{"formula": "Sr3Ga2O6", "sg": "R-3c", "case": "site: Sr2", "xc": "an estimate of Ce³⁺'s light (r²SCAN+U ΔSCF and a learned potential's force constants, scaled to measurement)", "estimated energy of Ce³⁺'s 5d-4f emission [eV]": 2.80}
{"formula": "Sr2LaAlO5", "sg": "C2", "xc": "an estimate of Ce³⁺'s light (r²SCAN+U ΔSCF and a learned potential's force constants, scaled to measurement)", "estimated energy of Ce³⁺'s 5d-4f emission [eV]": 2.36}
{"formula": "rhombohedral YOF", "sg": "R-3m", "xc": "an estimate of Ce³⁺'s light (PBEsol ΔSCF and a learned potential's force constants, scaled to measurement)", "estimated energy of Ce³⁺'s 5d-4f emission [eV]": 3.32}
{"formula": "Ca3Sc2Si3O12", "sg": "Ia-3d", "xc": "an estimate of Ce³⁺'s light (PBEsol ΔSCF and a learned potential's force constants, scaled to measurement)", "estimated energy of Ce³⁺'s 5d-4f emission [eV]": 2.36}